Calculated properties

Ag3O [P-31m] by PBEsol → average volume per atom 15 Å3/atom; vs experiment: volume 15.16 Å³/atom (diffraction)
C13H9N3O [Cc] by r2SCAN+rVV10 → average volume per atom 10 Å3/atom
HfNbTa2Ge2 [Cmcm], at 2.5 GPa by PET-MAD-S 1.6 (machine-learned potential) → average volume per atom 17 Å3/atom
Ba3IrO5 [Immm] by r2SCAN → average volume per atom 17 Å3/atom
CaYZnIn [F-43m] by r2SCAN → average volume per atom 25 Å3/atom
MgPbSn2Te4 [P2/m] by PET-OMAD-S (machine-learned potential) → average volume per atom 30 Å3/atom
TaWSiC3 [P3m1] by optB88-vdW → average volume per atom 12 Å3/atom
RbCl [Pm-3m] by r2SCAN+rVV10 → average volume per atom 29 Å3/atom; vs experiment: RbCl (Fm-3m): volume 35.60 Å³/atom (diffraction)
CdAs4 [P21/c] by r2SCAN+rVV10 → average volume per atom 24 Å3/atom
LiSm2IrO6 [P21/c] by r2SCAN → average volume per atom 12 Å3/atom; vs experiment: volume 11.79 Å³/atom (diffraction)
Y3Fe7Al2 [R-3m] by r2SCAN → average volume per atom 16 Å3/atom
In6AlAs6P [R3m] by r2SCAN → average volume per atom 27 Å3/atom
YGe [P21/m] by HSE06 → average volume per atom 23 Å3/atom
Li2ZnN2H2 [Pbcn] by r2SCAN → average volume per atom 8 Å3/atom
Hf2RuIr [Cmcm] by r2SCAN → average volume per atom 17 Å3/atom
Sr3Ag4Au2 [C2/m] by r2SCAN → average volume per atom 26 Å3/atom